Q: What does r²SCAN give for triclinic Y₆CrGe₂S₁₄ [P1]?
A: The K0 is 64 GPa.

Q: What does r²SCAN give for Ca2ZnF8 [P-1]?
A: The K0 is 68 GPa.

Task: estimate the MACE-MPA-0 (machine-learned potential) result for Y3AgCd2 [P-3m1].
Answer: K0 56 GPa

When Sr2MgSi2O7 (P-421m) is measured, the bulk modulus is 107 GPa (high-pressure synchrotron X-ray diffraction).
Task: estimate the r²SCAN result for Sr-åkermanite (Sr₂MgSi₂O₇) [P4̄2₁m].
Answer: K0 95 GPa

Task: estimate the r²SCAN result for monoclinic PdAu₂F₈ [P2₁/c].
Answer: K0 28 GPa

Q: What does r²SCAN give for tetragonal Pt₅InTe₂ [I4/mmm]?
A: The K0 is 45 GPa.

Task: estimate the r²SCAN+rVV10 result for La3SbS2 [Immm].
Answer: K0 73 GPa

Q: What does r²SCAN give for rhombohedral CaTaN₂ [R3̄m]?
A: The K0 is 215 GPa.

Q: What does SevenNet-l3i5+D3(BJ) (machine-learned potential) give for rhombohedral Rh₄Sb₃AsSe₄ [R3]?
A: The K0 is 123 GPa.

Task: estimate the MACE-MPA-0 (machine-learned potential) result for monoclinic Sr₂LaNbO₆ [C2/m].
Answer: K0 121 GPa

Q: What does r²SCAN give for chalcopyrite BeSiN₂?
A: The K0 is 238 GPa.

Task: estimate the r²SCAN result for orthorhombic RhPS [Pca2₁].
Answer: K0 170 GPa

Task: estimate the r²SCAN result for SrCaGa2Sn2 [P63/mmc].
Answer: K0 46 GPa

Q: What does r²SCAN give for Ra3CdO4 [R-3c]?
A: The K0 is 68 GPa.

Q: What does r²SCAN give for orthorhombic ScTiGe₄ [Amm2]?
A: The K0 is 99 GPa.

Task: estimate the r²SCAN result for cubic AcAs [Fm3̄m].
Answer: K0 64 GPa

Task: estimate the r²SCAN result for thermessaite (K₂Al(SO₄)F₃).
Answer: K0 37 GPa

Q: What does r²SCAN give for Ni3In [P63/mmc]?
A: The K0 is 167 GPa.

Task: estimate the SevenNet-0 (machine-learned potential) result for LuNiAs [P63/mmc].
Answer: K0 120 GPa

Task: estimate the r²SCAN+rVV10 result for AgMgBeAlSe4 [I-4].
Answer: K0 64 GPa

Q: What does r²SCAN+rVV10 give for tetragonal KTlIn₂Se₄ [P4/mcc]?
A: The K0 is 30 GPa.

Q: What does r²SCAN+rVV10 give for monoclinic NiPdP₄ [P2₁/c]?
A: The K0 is 157 GPa.

Task: estimate the r²SCAN result for SrAu2 [Imma].
Answer: K0 58 GPa

Q: What does PBEsol give for SrPb2Te3 [P-3m1]?
A: The K0 is 41 GPa.